HISS run on rhombohedral intermetallic BaRh2In [R-3m, no. 166], (11-20) surface, 11.5 Å thick finished: calculated E_gap = 0.00 eV
HSEsol run on rhombohedral zirconium selenide ZrSe2 [R-3m, no. 166] finished: calculated E_gap = 0.87 eV; vs expt.: ZrSe2 (P-3m1): band gap = 1.2 eV
r2SCAN+SOC run on hexagonal perovskite Ba5Ta4O15, +2% equibiaxial strain in (0001) finished: calculated E_gap = 3.41 eV; vs expt.: Ba5Ta4O15 (P-3m1): optical gap = 4.06 eV (undoped)
PBEsol+SOC run on rhombohedral indium cobalt fluoride InCoF6 [R-3, no. 148] finished: calculated E_gap = 0.00 eV
HSE06 run on monoclinic C16H17ClO2Sn [Cc, no. 9] finished: calculated E_gap = 5.42 eV
MN15 run on triclinic C22H18Cl2N2Pd [P-1, no. 2], at 2 gigapascals finished: calculated E_gap = 5.53 eV
HSE06 run on orthorhombic magnesium ruthenium boride Mg2RuB6 [Pbam, no. 55] finished: calculated E_gap = 0.00 eV
LDA run on B20 CoSi [P213], -1.2% uniaxial strain along [110] finished: calculated E_gap = 0.00 eV
HSE06 run on cubic calcium neptunium fluoride CaNpF6 [Fm-3m, no. 225] finished: calculated E_gap = 4.24 eV
HSE06 run on Na4NpO4(OH)3·2H2O [P-1] finished: calculated E_gap = 3.59 eV
HSE06 run on rhombohedral bismuth chromium oxide BiCrO3 [R-3c, no. 167] finished: calculated E_gap = 2.65 eV; vs expt.: BiCrO3 (monoclinic distorted perovskite, C2/c): band gap = 1.4 eV (powder, soft X-ray emission and absorption)
r2SCANh run on triclinic thallium magnesium aluminum nitride TlMg24Al15N32 [P1, no. 1], ISPIN = 1 finished: calculated E_gap = 3.46 eV
PBE0 run on alpha-NiS finished: calculated E_gap = 2.88 eV; vs expt.: band gap = 0.15 eV (hexagonal NiAs-type, low-temperature phase, single crystal, optical reflectivity)
HSE06 run on Sc3HfSn2C2 [P3m1] finished: calculated E_gap = 0.00 eV
SCAN run on tetragonal calcium oxide CaO2 [I41/amd, no. 141] finished: calculated E_gap = 0.00 eV
revPBE0 run on orthorhombic B2Al3As4Sb [Imm2, no. 44] finished: calculated E_gap = 1.63 eV
HSE06 run on trigonal zinc nickel manganese fluoride ZnNiMnF6 [P-31c, no. 163] finished: calculated E_gap = 4.74 eV
r²SCAN run on NbRh3 [Pm-3m] finished: calculated E_gap = 0.00 eV
HSE06 run on cubic copper chromium oxide Cu3Cr4O12 [Im-3, no. 204] finished: calculated E_gap = 0.00 eV
GW (G₀W₀@HSE06) run on triclinic Sb2SnSe5 [P1, no. 1] finished: calculated E_gap = 2.54 eV
PBEsol run on orthorhombic barium copper oxide Ba2CuO3 [Immm, no. 71], (100) surface, 5.6 Å thick finished: calculated E_gap = 0.00 eV
HSE06 run on rhombohedral PmMo3(BO3)4 [R32, no. 155] (remark: 4f levels left out) finished: calculated E_gap = 3.93 eV
HSE06 run on orthorhombic cesium palladium chromium sulfide Cs2PdCrS4 [Fddd, no. 70] finished: calculated E_gap = 1.09 eV
r²SCAN run on tetragonal intermetallic HfPd5Al2 [I4/mmm, no. 139] finished: calculated E_gap = 0.00 eV
r2SCAN+rVV10 run on Bi2TeSe6 [C2] finished: calculated E_gap = 0.00 eV
r²SCAN run on tetragonal lanthanum copper phosphide LaCu2P2 [I4/mmm, no. 139] finished: calculated E_gap = 0.00 eV
HSE06 run on Cr2Al3 [P4132], (110) surface, 9.1 Å film finished: calculated E_gap = 0.00 eV
HSE06 run on tialite (Al2TiO5) finished: calculated E_gap = 4.75 eV
HSE06 run on cubic strontium silicide SrSi23 [Pm-3n, no. 223] finished: calculated E_gap = 0.00 eV
HSE06 run on monoclinic PtICl3 [C2/m, no. 12] finished: calculated E_gap = 1.27 eV
r²SCAN run on A15 Cr3Rh, -1% equibiaxial strain in (001) finished: calculated E_gap = 0.00 eV; vs expt.: unstrained Cr3Rh (A15, Pm-3n): band gap = 0 eV (a metal, no gap)
r²SCAN run on Sc4Ag2ZnGa [R-3m] finished: calculated E_gap = 0.00 eV